Calculated properties

Crystal  Space group  lab value  Method  S_vib at 50 K [J/(mol K)]  S_vib at 100 K [J/(mol K)]  S_vib at 200 K [J/(mol K)]  S_vib at 298 K [J/(mol K)]  S_vib at 600 K [J/(mol K)]  S_vib at 1000 K [J/(mol K)]
Tl2VBr2Cl4  #12  -  r2SCAN+U+rVV10  97.2  192.6  321.3  405.0  558.0  671.4
AgAlSe2  P-4m2  -  r2SCAN+rVV10  29.6  64.4  116.4  152.0  218.8  269.2
Cs2Al2As2O7  #44  -  DFT (r2SCAN)  57  129  244  333  523  679
CuCdAlTe3  #8  -  r2SCAN+rVV10  44.4  103.8  189.0  244.2  346.2  422.4
baria (BaO)  #194  BaO (Fm-3m): standard entropy 72.1 J/(mol K) (298.15 K, evaluated compilation)  r2SCAN+rVV10  9.4  25.6  51.2  69.0  102.4  127.6
CdSiSb2  #122  -  r2SCAN+rVV10  28.4  64.8  118.4  154.4  221.6  272.0
MgMoO4·H2O  #2  -  DFT (r2SCAN)  10.8  38.7  101.7  154.8  270.9  369.9
SrCF  #12  -  DFT (r2SCAN)  6.0  23.1  56.7  81.3  128.7  165.0